[r2SCAN+D3(BJ)] 1T-tantalum(IV) selenide (space group P-3m1, #164): average volume per atom = 22.0 Å3/atom; vs experiment: TaSe2 (P63/mmc): volume 21.75 Å³/atom (diffraction)
[DFT-r2SCAN] Hf4AsSnN2 (space group P-6m2): average volume per atom = 16.0 Å3/atom
[DFT-r2SCAN] Cd2ZnTe3 (space group P3m1, #156): average volume per atom = 33.0 Å3/atom
[r2SCAN+rVV10] Tl2NaRb3Cl6 (space group C2/m, #12): average volume per atom = 31.7 Å3/atom
[DFT-PBEsol] HgCsBrI2 (space group P21/m, #11): average volume per atom = 44.5 Å3/atom
[DFT-r2SCAN] AlGa2 (space group Cmmm, #65): average volume per atom = 16.9 Å3/atom
[DFT-PBEsol] Rb2SeCl4IBr (space group I4mm, #107): average volume per atom = 30.7 Å3/atom
[DFT-r2SCAN] Al2ReTi (space group Fm-3m, #225): average volume per atom = 14.8 Å3/atom
[DFT-r2SCAN] ZnRh3Ca2As4 (space group P-4m2, #115): average volume per atom = 18.3 Å3/atom
[DFT-r2SCAN] cadmium monoantimonide (space group Pbca, #61): average volume per atom = 29.4 Å3/atom; vs experiment: volume 28.46 Å³/atom (diffraction)
[DFT-r2SCAN] SrGe3S4 (space group Pm, #6): average volume per atom = 22.4 Å3/atom
[DFT-HSE06] Be3BaO4 (space group P-62c, #190): average volume per atom = 10.7 Å3/atom
[r2SCAN+rVV10] TlNpCl6 (space group P-31c): average volume per atom = 30.9 Å3/atom
[DFT-r2SCAN] Cr2Rh3Cu (space group P4/mmm): average volume per atom = 13.3 Å3/atom
[r2SCAN+rVV10] Pr6K8Se3S12 (space group P2, #3): average volume per atom = 28.3 Å3/atom
[PET-OMAD-S (machine-learned potential)] chalcopyrite cadmium germanium diphosphide (space group I-42d, #122), +0.8% biaxial strain in the (110) plane: average volume per atom = 22.3 Å3/atom; vs experiment: unstrained CdGeP2 (I-42d): volume 22.15 Å³/atom (diffraction)
[DFT-r2SCAN] Pd5YP (space group P4/mmm, #123): average volume per atom = 16.2 Å3/atom
[DFT-r2SCAN] Re4CaSi2 (space group P42/mnm, #136): average volume per atom = 15.9 Å3/atom
[DFT-r2SCAN] AlB2-type beryllium diboride: average volume per atom = 7.1 Å3/atom
[DFT-r2SCAN] low-temperature monoclinic BaBiO3 (space group P21/c): average volume per atom = 16.6 Å3/atom; vs experiment: volume 16.36 Å³/atom (diffraction)
[DFT-PBEsol] AlPd2ScSr (space group I-4m2, #119): average volume per atom = 21.2 Å3/atom
[SCAN] CsPH (space group P1, #1): average volume per atom = 32.3 Å3/atom
[DFT (LDA)] CdHgS2 (space group P3m1): average volume per atom = 24.2 Å3/atom
[DFT-r2SCAN] Ni6CrV (space group Amm2, #38): average volume per atom = 11.1 Å3/atom
[DFT-PBEsol] Al2CuIr (space group Cmme, #67), at 6 GPa: average volume per atom = 12.9 Å3/atom
[DFT-r2SCAN] zinc cadmium selenocyanate (space group I-4, #82): average volume per atom = 22.1 Å3/atom; vs experiment: volume 21.24 Å³/atom (291 K, diffraction)
[r2SCAN+rVV10] C22H16CoN14S2 (space group P-1): average volume per atom = 10.3 Å3/atom
[HISS] Si6CSn2Ge3 (space group C2), -0.8% biaxial strain in the (001) plane: average volume per atom = 20.0 Å3/atom
[PET-OMat-S (machine-learned potential)] Pb2Mg2SSe3 (space group P4mm), +1.5% biaxial strain in the (110) plane: average volume per atom = 25.9 Å3/atom
[r2SCAN+rVV10] Cu3Pt2Ir2 (space group P-1, #2): average volume per atom = 13.4 Å3/atom
[PBEsol+D3(BJ)] CdHg3Te4 (space group P-4m2): average volume per atom = 33.2 Å3/atom
[r2SCAN+SOC] ZnPdSr2 (space group R3m, #160): average volume per atom = 33.4 Å3/atom